Calculated properties

compound  space group  case  method  remark  result  experiment
SrPb$_{4}$Se$_{4}$S  Immm  -1% biaxial strain parallel to (100)  DFT-HSE06  -  cell parameter a 4.384 Å; unit-cell parameter b 6.078 Å; c-axis length 21.56 Å; crystal density 7.310 g/cc; mean nearest-neighbour distance 3.034 Å; shortest bond length from Se to its first coordination sphere 3.040 Å  -
InSiTe$_{3}$  P$\bar{3}$1m  $\mathrm{Ga_{Te}}$, 1 out of 18  r²SCAN+rVV10  -  cell parameter a 7.149 Å; c-axis length 7.092 Å; average nearest-neighbor distance at the doped site 2.430 Å; volume change per atom -0.443 %  -
Cd$_{2}$InAl$_{3}$O$_{8}$  Cm  $\mathrm{Au_{Cd}}$ (site 2 of 2), 1 out of 4  DFT-HSE06  doubtful: two programs disagree under PBEsol  cell parameter a 17.94 Å; ⟨d⟩ from the doped site to its 4 NNs 2.201 Å  -
MnCo$_{4}$Ga$_{3}$  R$\bar{3}$m  -  DFT-PBEsol  -  cell parameter a 4.003 Å; c-axis length 19.65 Å  -
Ni$_{4}$Au$_{2}$Si$_{7}$  -  slab cut parallel to the (001) plane, film thickness ~8 Å  DFT-PBEsol  -  cell parameter a 3.747 Å; unit-cell parameter b 12.72 Å; mean nearest-neighbour distance 2.302 Å; thickness t measured between outermost atomic centres 6.061 Å  -
AuAgCl$_{6}$  P312  under an applied pressure of 0.5 GPa  DFT-HSE06  -  cell parameter a 6.193 Å; c-axis length 5.866 Å; crystal density 4.411 g/cc; mean nearest-neighbour distance 2.381 Å; shortest bond length from Ag to its first coordination sphere 2.702 Å; d$_{max}$ from Ag to its first coordination shell 2.702 Å  -
Ti3SiC2  P63/mmc  -  HSEsol  -  cell parameter a 3.029 Å; c-axis length 17.508 Å  a = 3.07, c = 17.67 Å
HfZr$_{6}$N$_{7}$  I4/mmm  $\mathrm{O_{N}}$ (site 2 of 4), dopant: O, 14.3%  DFT-r2SCAN  -  cell parameter a 3.230 Å; c-axis length 32.15 Å; ⟨d⟩ from the doped site to its 6 NNs 2.304 Å; volume change per atom -0.068 %  -
SrRhPF  P4/nmm  Sb substituting for P, 1 in 8  DFT-r2SCAN  -  cell parameter a 4.077 Å; c-axis length 8.627 Å; ⟨d⟩ from the doped site to its 4 NNs 2.615 Å; volume change per atom 2.180 %  -
chalcopyrite CdGeAs$_{2}$  -  -  DFT-r2SCAN  -  cell parameter a 5.984 Å; c-axis length 11.31 Å; crystal density 5.494 g/cc; mean nearest-neighbour distance 2.498 Å; shortest bond length from Ge to its first coordination sphere 2.447 Å; d$_{max}$ from Ge to its first coordination shell 2.447 Å  a = 5.943, c = 11.217 Å (chalcopyrite, 298 K), density 5.6 g/cm³ (chalcopyrite, 298 K, crystalline)
SnMoS$_{4}$  Cm  -  rVV10  -  cell parameter a 5.953 Å; unit-cell parameter b 3.437 Å; c-axis length 12.35 Å; crystal density 4.567 g/cc; mean nearest-neighbour distance 2.536 Å; interaxial angle β in the conventional cell 99.42 °  -
AsCu$_{3}$  Pm$\bar{3}$m  under an applied pressure of 3 GPa  DFT-r2SCAN  -  cell parameter a 3.681 Å; crystal density 8.842 g/cc; mean nearest-neighbour distance 2.603 Å; average distance from the As site to its 12 nearest neighbors 2.603 Å  AsCu3 (domeykite, I-43d) at ambient pressure: density 8.05 g/cm³ (294 K)
K3SmAs2S8  C2/c  -  DFT-HSE06  -  cell parameter a 10.518 Å; unit-cell parameter b 19.384 Å; c-axis length 9.048 Å; angle between the a and c axes 117.93 °  -
L12 FePd$_{3}$  -  $\mathrm{Pb_{Fe}}$, 1 out of 8  DFT-PBEsol  -  cell parameter a 3.854 Å; ⟨d⟩ from the doped site to its 12 NNs 2.804 Å; volume change per atom 2.209 %  -
BaIrPtO6  P312  -  DFT-r2SCAN  -  cell parameter a 5.287 Å; c-axis length 5.731 Å; crystal density 7.428 g/cc; mean nearest-neighbour distance 2.040 Å  -
SrFeO$_{6}$I  P312  $\mathrm{Te_{I}}$, 1 out of 6  DFT-r2SCAN  not the ground state  cell parameter a 5.191 Å; c-axis length 5.358 Å; ⟨d⟩ from the doped site to its 6 NNs 1.930 Å; volume change per atom -0.269 %  -
Ga$_{2}$AlNP$_{2}$  P3m1  +3% biaxial strain parallel to (0001)  DFT-r2SCAN  -  cell parameter a 3.762 Å; c-axis length 8.787 Å; crystal density 3.738 g/cc; mean nearest-neighbour distance 2.162 Å; shortest bond length from P to its first coordination sphere 2.323 Å; d$_{max}$ from P to its first coordination shell 2.342 Å  -
cubic CoSe2  Pa-3  -  optB86b-vdW  -  cell parameter a 5.802 Å  a = 5.86 Å (cP12)
Ti$_{2}$FeIr$_{2}$CuGa$_{2}$  P$\bar{4}$m2  ordered, space group P$\bar{4}$m2, 67% unlike pairs  DFT-PBEsol  -  cell parameter a 4.299 Å; c-axis length 5.871 Å; crystal density 11.31 g/cc; mean nearest-neighbour distance 2.592 Å  -
L10 AuCu  P4/mmm  -  DFT-r2SCAN  -  cell parameter a 2.858 Å; c-axis length 3.557 Å; crystal density 14.89 g/cc; mean nearest-neighbour distance 2.692 Å; shortest bond length from Au to its first coordination sphere 2.692 Å; d$_{max}$ from Au to its first coordination shell 2.858 Å  a = 2.8, c = 3.67 Å (diffraction); AuCu (tetra-auricupride, P4/mmm): density 15.03 g/cm³
Mn2MoN  P-6m2  -  DFT-PBEsol  -  cell parameter a 2.657 Å; c-axis length 6.735 Å; crystal density 8.863 g/cc; mean nearest-neighbour distance 2.128 Å; shortest Mo nearest-neighbor distance 2.644 Å  -
PdNiSn$_{4}$  P4/mmm  -  DFT-r2SCAN  -  cell parameter a 4.471 Å; c-axis length 6.421 Å; crystal density 8.279 g/cc; mean nearest-neighbour distance 2.730 Å; shortest interatomic distance 2.719 Å  -
RbFe2F5  Imma  -  PBE+U  -  cell parameter a 6.447 Å; unit-cell parameter b 7.549 Å; c-axis length 10.99 Å  -
Ba$_{2}$B$_{10}$O$_{17}$  P$\bar{1}$  -  PBE+D3  -  cell parameter a 6.759 Å; unit-cell parameter b 9.954 Å; c-axis length 10.175 Å; lattice angle α 76.08 °; angle between the a and c axes 82.76 °; lattice angle γ 72.99 °  -
CeCu₂Si₂  I4/mmm, No. 139  -  revPBE  -  cell parameter a 4.105 Å; c-axis length 9.914 Å  a = 4.1, c = 9.91 Å (X-ray powder diffraction)
Zr$_{4}$PdAu  P4/mmm  -  DFT-r2SCAN  -  cell parameter a 3.317 Å; c-axis length 11.22 Å  -
Mo$_{4}$Cu$_{3}$O$_{12}$  Im$\bar{3}$  -  DFT-r2SCAN  -  cell parameter a 7.441 Å; crystal density 6.179 g/cc; mean nearest-neighbour distance 1.969 Å  -
C$_{28}$H$_{15}$N$_{5}$  P$\bar{1}$  under an applied pressure of 1.5 GPa  rVV10  -  cell parameter a 6.424 Å; unit-cell parameter b 8.031 Å; c-axis length 17.80 Å; crystal density 1.558 g/cc; mean nearest-neighbour distance 1.171 Å; shortest bond length from N to its first coordination sphere 1.019 Å  -
Cd3As2  I41/acd  -  DFT-r2SCAN  -  cell parameter a 12.722 Å; c-axis length 25.621 Å  a = 12.633, c = 25.427 Å (100 K, diffraction)
Ti$_{2}$Cu  Fmmm  -  DFT-r2SCAN  -  cell parameter a 4.128 Å; unit-cell parameter b 4.134 Å; c-axis length 10.69 Å; crystal density 5.800 g/cc; mean nearest-neighbour distance 2.690 Å; mean Cu–neighbor distance (12 nearest neighbors) 2.768 Å  -
YSc$_{2}$InN  P4/mmm  -  DFT-r2SCAN  -  cell parameter a 4.503 Å; c-axis length 4.750 Å; crystal density 5.305 g/cc; mean nearest-neighbour distance 2.463 Å; mean N–neighbor distance (6 nearest neighbors) 2.293 Å  -
TiIr6Rh  Fm-3m  Au substituting for Rh, 1 in 4  DFT-r2SCAN  -  cell parameter a 7.705 Å; ⟨d⟩ from the doped site to its 12 NNs 2.770 Å; volume change per atom 0.823 %  -